First-principles data

NbMnB4 in P6/mmm, hexagonal; DFT (r2SCAN); volume: 8.6 Å³/atom
HgTe in F-43m, cubic; SG4; volume: 34.6 Å³/atom; vs expt.: volume 33.70 Å³/atom (diffraction)
Al2SeSCl2 in Pm, monoclinic, +2.4% uniaxial strain along [010]; r²SCAN+D4; volume: 24.9 Å³/atom
Ti2Se5 in P2_1/m, monoclinic; DFT (r2SCAN); volume: 23.1 Å³/atom
cubic perovskite TlNiF3 in Pm-3m; MACE-MPA-0 (machine-learned potential); volume: 14.2 Å³/atom
Pd2Cu in I4/mmm, tetragonal; DFT (r2SCAN); volume: 13.8 Å³/atom
Sr2Rh3CuBi4 in P-4m2; r²SCAN+rVV10; volume: 23.9 Å³/atom
Ni0.125Zn0.875WO4 in P2/c, random alloy; r²SCAN+U; volume: 10.9 Å³/atom
KCdNpBr6 in P-31c; r²SCAN+U; volume: 37.0 Å³/atom
AgCuRh2O4 in P-3m1, trigonal; r²SCAN+U; volume: 11.8 Å³/atom
Hf2Te3 in P6_3/mmc, hexagonal; rev-vdW-DF2; volume: 26.9 Å³/atom
Hf2RuCu in Fm-3m, cubic, -0.8% uniaxial strain along [110]; DFT-PBEsol; volume: 16.5 Å³/atom
BaNiF6 in R-3m, rhombohedral, +1.5% biaxial strain in the (0001) plane; r²SCAN-L; volume: 13.7 Å³/atom
ordered Mg0.5Zn0.5O in R3m, rhombohedral, at 4 GPa; r²SCAN+D4; volume: 11.4 Å³/atom
Cr2P2O7 in C2/m; PET-OMat-S (machine-learned potential); volume: 12.2 Å³/atom; vs expt.: Cr2P2O7 (C2/c): volume 11.83 Å³/atom (140 K, diffraction)
Mg3HgCd2Sb12 in C2, monoclinic; r²SCAN+rVV10; volume: 31.1 Å³/atom